DFT results

perovskite potassium magnesium fluoride (KMgF3) in Pm-3m; PBEsol; lowest Γ-point phonon frequency excluding acoustic modes (imaginary reported as negative) 147.5 cm-1; mean linear expansion coefficient α at 300 K 18.11 ppm/K; macroscopic Grüneisen parameter at 300 K 1.436; C_p(300 K) 110.30 J/(mol K); standard entropy at 298.15 K 122.90 J/(mol K) [experiment: Grüneisen parameter = 1.6]
ordered Cd0.5Zn0.5S in P3m1; PBEsol; lowest Γ-point phonon frequency excluding acoustic modes (imaginary reported as negative) 56.53 cm-1; mean linear expansion coefficient α at 300 K 5.153 ppm/K; linear thermal expansion coefficient perpendicular to the c axis at 300 K 6.285 ppm/K; CTE ∥ c at 300 K 2.889 ppm/K; macroscopic Grüneisen parameter at 300 K 0.597; C_p(300 K) 45.88 J/(mol K)
BGaAs2 in P-4m2; PET-OMAD-S (machine-learned potential); lowest Γ-point phonon frequency excluding acoustic modes (imaginary reported as negative) 106.3 cm-1; mean linear expansion coefficient α at 300 K 5.796 ppm/K; linear thermal expansion coefficient perpendicular to the c axis at 300 K 4.711 ppm/K; CTE ∥ c at 300 K 7.964 ppm/K; macroscopic Grüneisen parameter at 300 K 0.816; C_p(300 K) 84.76 J/(mol K)
Ca1 Ni2 Si2 in I4/mmm; PBEsol; lowest Γ-point phonon frequency excluding acoustic modes (imaginary reported as negative) 141.4 cm-1; mean linear expansion coefficient α at 300 K 11.77 ppm/K; macroscopic Grüneisen parameter at 300 K 1.616; C_p(300 K) 114.95 J/(mol K); standard entropy at 298.15 K 131.05 J/(mol K)
C1 Hf1 N1 Ti1 in P4/mmm; PBEsol; lowest Γ-point phonon frequency excluding acoustic modes (imaginary reported as negative) 226.5 cm-1; mean linear expansion coefficient α at 300 K 6.098 ppm/K; linear thermal expansion coefficient perpendicular to the c axis at 300 K 5.949 ppm/K; CTE ∥ c at 300 K 6.397 ppm/K; macroscopic Grüneisen parameter at 300 K 1.745; C_p(300 K) 75.64 J/(mol K)
cubic BaCl2 in Fm-3m; LDA; lowest Γ-point phonon frequency excluding acoustic modes (imaginary reported as negative) 144.3 cm-1; mean linear expansion coefficient α at 300 K 18.69 ppm/K; macroscopic Grüneisen parameter at 300 K 1.647; C_p(300 K) 74.16 J/(mol K); standard entropy at 298.15 K 117.69 J/(mol K) [experiment: BaCl2 (Pnma): heat capacity = 75.14 J/(mol K), standard entropy = 123.7 J/(mol K) (298.15 K, evaluated compilation)]
wurtzite ZnO in P63mc; PBEsol; lowest Γ-point phonon frequency excluding acoustic modes (imaginary reported as negative) 94.85 cm-1; mean linear expansion coefficient α at 300 K 3.496 ppm/K; macroscopic Grüneisen parameter at 300 K 0.541; C_p(300 K) 40.32 J/(mol K); standard entropy at 298.15 K 45.24 J/(mol K) [experiment: linear thermal expansion coefficient = 4 10⁻⁶/K (hexagonal, single crystal, whisker), Grüneisen parameter = 0.81, heat capacity = 40.2 J/(mol K) (wurtzite, 298 K), standard entropy = 43.64 J/(mol K) (single crystal, 298.15 K, calorimetry)]
In3 P2 Sb1 in I-4m2; PBEsol; lowest Γ-point phonon frequency excluding acoustic modes (imaginary reported as negative) 38.97 cm-1; mean linear expansion coefficient α at 300 K 4.766 ppm/K; macroscopic Grüneisen parameter at 300 K 0.593; C_p(300 K) 139.86 J/(mol K); standard entropy at 298.15 K 219.60 J/(mol K)
Rb1 S2 Y1 in R-3m; PBEsol; lowest Γ-point phonon frequency excluding acoustic modes (imaginary reported as negative) 77.97 cm-1; mean linear expansion coefficient α at 300 K 14.39 ppm/K; linear thermal expansion coefficient perpendicular to the c axis at 300 K 11.91 ppm/K; CTE ∥ c at 300 K 19.34 ppm/K; macroscopic Grüneisen parameter at 300 K 1.362; C_p(300 K) 95.60 J/(mol K)
marcasite-type ruthenium ditelluride (RuTe2); PBEsol; lowest Γ-point phonon frequency excluding acoustic modes (imaginary reported as negative) 102.3 cm-1; mean linear expansion coefficient α at 300 K 6.900 ppm/K; macroscopic Grüneisen parameter at 300 K 1.491; C_p(300 K) 71.19 J/(mol K); standard entropy at 298.15 K 97.26 J/(mol K) [experiment: RuTe2 (Pa-3): heat capacity = 72.42 J/(mol K) (powder, 298.15 K, adiabatic calorimetry), standard entropy = 94.95 J/(mol K) (powder, 298.15 K, adiabatic calorimetry)]
rutile-type magnesium hydride (MgH2); LDA; lowest Γ-point phonon frequency excluding acoustic modes (imaginary reported as negative) 183.9 cm-1; CTE ∥ c at 300 K 6.435 ppm/K; C_p(300 K) 35.82 J/(mol K); standard entropy at 298.15 K 32.31 J/(mol K) [experiment: heat capacity = 35.4 J/(mol K) (single crystal, 298 K), standard entropy = 31.1 J/(mol K) (single crystal, 298 K)]
stishovite (silica) (SiO2) in P42/mnm; PET-OMAD-S (machine-learned potential); lowest Γ-point phonon frequency excluding acoustic modes (imaginary reported as negative) 189.9 cm-1; mean linear expansion coefficient α at 300 K 4.449 ppm/K; linear thermal expansion coefficient perpendicular to the c axis at 300 K 6.115 ppm/K; CTE ∥ c at 300 K 1.118 ppm/K; macroscopic Grüneisen parameter at 300 K 1.226; C_p(300 K) 42.84 J/(mol K) [experiment: linear thermal expansion coefficient = 8 10⁻⁶/K (stishovite, along a, 291 to 773 K), linear thermal expansion coefficient = 4.1 10⁻⁶/K (stishovite, along c, 298 to 673 K), Grüneisen parameter = 1.6 (stishovite, zero-pressure value, from shock and thermal expansion data), heat capacity = 43.23 J/(mol K) (stishovite, 298 K)]
α-scandium (Sc); PBEsol; lowest Γ-point phonon frequency excluding acoustic modes (imaginary reported as negative) 135.8 cm-1; mean linear expansion coefficient α at 300 K 8.882 ppm/K; macroscopic Grüneisen parameter at 300 K 0.874; C_p(300 K) 25.10 J/(mol K); standard entropy at 298.15 K 34.01 J/(mol K) [experiment: linear thermal expansion coefficient = 10.2 10⁻⁶/K (hexagonal), Grüneisen parameter = 1.16 (hcp (α), 298 K), heat capacity = 25.6 J/(mol K) (hcp), standard entropy = 34.64 J/(mol K) (hexagonal, 298.15 K)]
AlB2-type niobium diboride (NbB2); PET-OMAD-S (machine-learned potential); lowest Γ-point phonon frequency excluding acoustic modes (imaginary reported as negative) 402.5 cm-1; mean linear expansion coefficient α at 300 K 8.291 ppm/K; linear thermal expansion coefficient perpendicular to the c axis at 300 K -4.109 ppm/K; CTE ∥ c at 300 K 33.09 ppm/K; macroscopic Grüneisen parameter at 300 K 2.056; C_p(300 K) 50.70 J/(mol K) [experiment: linear thermal expansion coefficient = 8 10⁻⁶/K, linear thermal expansion coefficient = 5.51 10⁻⁶/K (polycrystal, in the basal plane, 298 to 1023 K, high-temperature X-ray diffraction), linear thermal expansion coefficient = 8.4 10⁻⁶/K (along c), heat capacity = 49.41 J/(mol K) (298.16 K)]
La1 Ni2 P2 in I4/mmm; PET-OMAD-S (machine-learned potential); lowest Γ-point phonon frequency excluding acoustic modes (imaginary reported as negative) 78.23 cm-1; mean linear expansion coefficient α at 300 K 17.78 ppm/K; macroscopic Grüneisen parameter at 300 K 2.356; C_p(300 K) 119.35 J/(mol K); standard entropy at 298.15 K 155.80 J/(mol K)
Ga3AlP4 in P-4m2; PBEsol; lowest Γ-point phonon frequency excluding acoustic modes (imaginary reported as negative) 84.57 cm-1; mean linear expansion coefficient α at 300 K 4.486 ppm/K; macroscopic Grüneisen parameter at 300 K 0.647; C_p(300 K) 172.64 J/(mol K); standard entropy at 298.15 K 199.92 J/(mol K)